{"compound": "Ba2Ir", "space_group": "P63mc", "method": "DFT (LDA)", "density of states within about 0.2 eV of the Fermi energy [states/eV per atom]": 0.690}
{"compound": "MgLi3", "space_group": "Pm-3m", "method": "hybrid DFT (HSE06)", "density of states within about 0.2 eV of the Fermi energy [states/eV per atom]": 0.372}
{"compound": "FeB", "space_group": "Cmcm", "method": "WC", "density of states within about 0.2 eV of the Fermi energy [states/eV per atom]": 0.739, "mean Fermi speed [10⁵ m/s]": 2.970, "spin polarization P close to the Fermi level [%]": -45.06, "max. atomic spin moment ms [μ_B]": 1.533, "lab value": "FeB (Pnma): ordered moment 1.1 μB (for Fe, 4 K, magnetisation)"}
{"compound": "ScNi₄As₂ (001)", "space_group": "P4₂/mnm", "system": "5.6 Å film", "method": "DFT (r2SCAN)", "density of states within about 0.2 eV of the Fermi energy [states/eV per atom]": 0.928}
{"compound": "W2B3", "space_group": "Imm2", "system": "+1% biaxial strain in the (100) plane, other dimensions held", "method": "DFT (r2SCAN)", "density of states within about 0.2 eV of the Fermi energy [states/eV per atom]": 0.258, "strain-induced change in total energy [meV per atom]": 4.637, "mean in-plane stress (negative in compression) [GPa]": 7.663}
{"compound": "SrCaAsN", "space_group": "Cmcm", "system": "on the lattice of SrCaAuN", "method": "DFT (r2SCAN)", "density of states within about 0.2 eV of the Fermi energy [states/eV per atom]": 0.417}
{"compound": "YNbAsO (100)", "space_group": "P4/nmm", "system": "5.9 Å film", "method": "DFT (r2SCAN)", "density of states within about 0.2 eV of the Fermi energy [states/eV per atom]": 0.697}
{"compound": "PtTaNbTe₆", "space_group": "Cm", "system": "+3% biaxial strain in the (001) plane", "method": "TM", "density of states within about 0.2 eV of the Fermi energy [states/eV per atom]": 0.292}